{"compound": "AlIn", "space_group": "No. 227", "method": "r2SCAN", "DOS within ~0.2 eV of EF [states/eV per atom]": 0.447}
{"compound": "marcasite-type iron diselenide", "space_group": "No. 58", "method": "PBEsol", "lowest zone-center optical phonon frequency (negative if imaginary) [cm⁻¹]": 149.4, "average lattice thermal conductivity at 300 K [W/mK]": 30.35, "orientation-averaged phonon thermal conductivity at 300 K for isotopically pure material [W/mK]": 36.08, "experiment": "thermal conductivity 7.96 W/(m K) (polycrystal, 99.7% dense, 300 K, less the electrons' part, laser flash)"}
{"compound": "BrSbSe2Sr", "space_group": "No. 19", "method": "r2SCAN+rVV10", "cell volume per atom [A^3/atom]": 29.5}
{"compound": "Ba3Lu2O5Cl2", "space_group": "I4/mmm", "method": "PBE", "theoretical density [g/cc]": 6.31, "signed distance to the hull of all other phases (positive above) [meV per atom]": -20, "cohesive energy [eV atom⁻¹]": 5.73}
{"compound": "Na2C2O4", "space_group": "P21/c", "method": "r2SCAN", "cell volume per atom [A^3/atom]": 11.6, "experiment": "volume 11.92 Å³/atom (295 K, diffraction)"}
{"compound": "NaTiF4", "space_group": "Cmmm", "method": "r2SCAN", "remark": "the magnetic order is undecided", "maximum magnetic moment on an individual atom [Bohr magnetons]": 0.68, "magnetic polarization J [T]": 0.15, "energy by which FM order is favored over the best competing order [meV per magnetic atom]": 0.0}
{"compound": "Mg8Tm", "space_group": "No. 12", "method": "r2SCAN", "cell volume per atom [A^3/atom]": 23.6}
{"compound": "hexagonal close-packed magnesium metal", "method": "PBEsol", "C33 [GPa]": 69.80, "C44 [GPa]": 19.03, "direction-averaged Drude plasma frequency [eV]": 7.754, "Drude plasma frequency for light polarized in the basal plane [eV]": 7.550, "ωp ∥ c [eV]": 8.147, "product of resistivity and electron mean free path, averaged over directions [10⁻¹⁶ Ω m²]": 9.313, "experiment": "C33 61.5 GPa (hexagonal, single crystal, 298 K, adiabatic), C44 16.5 GPa (single crystal)"}
{"compound": "L12 LaTl3", "space_group": "Pm-3m", "method": "LDA", "DOS within ~0.2 eV of EF [states/eV per atom]": 0.527, "⟨vF⟩ [10⁵ m/s]": 6.484}
{"compound": "Cd3LiRbS4", "space_group": "No. 8", "method": "r2SCAN", "E_f [eV atom⁻¹]": -1.04}
{"compound": "strontium bromoiodide", "space_group": "No. 14", "method": "HSE06", "calculated energy band gap [eV]": 4.94, "experiment": "SrIBr (Pnma): optical gap 5.7 eV (78 K)"}
{"compound": "HfSnSe2S2", "space_group": "Cm", "method": "MACE-MPA-0+D3(BJ) (machine-learned potential)", "Voigt–Reuss–Hill shear modulus [GPa]": 23.28, "Hill-averaged Young's modulus [GPa]": 56.50, "maximum phonon frequency at Γ (simulation cell) [cm⁻¹]": 303.3, "ΔH_mix relative to HfSnS4 (P3m1) and HfSnSe4 (P3m1) [meV per atom]": 4.913, "νH": 0.213}
{"compound": "GeSi2Sn", "space_group": "No. 115", "system": "-1.5% biaxial strain in the (001) plane, other dimensions held", "method": "r2SCAN", "elastic strain energy [meV per atom]": 6.145, "average of the two in-plane principal stresses (tension taken as positive) [GPa]": -2.718}
{"compound": "AuCeGd", "space_group": "No. 62", "method": "r2SCAN", "theoretical density [g/cc]": 9.76, "signed distance to the hull of all other phases (positive above) [meV per atom]": 39, "cohesive energy [eV atom⁻¹]": 4.36, "DOS(EF) [per eV per atom]": 0.87}
{"compound": "Cd3SnTe4", "space_group": "No. 123", "method": "PBEsol", "remark": "without LO-TO splitting", "highest-frequency Γ mode without LO–TO splitting [cm⁻¹]": 129}
{"compound": "L10 PdAu", "space_group": "P4/mmm", "method": "PBEsol", "⟨vF⟩ [10⁵ m/s]": 5.074, "Voigt–Reuss–Hill shear modulus [GPa]": 48.69, "Hill-averaged Young's modulus [GPa]": 134.6, "C11 [GPa]": 257.1, "C12 [GPa]": 138.8, "C13 [GPa]": 173.4}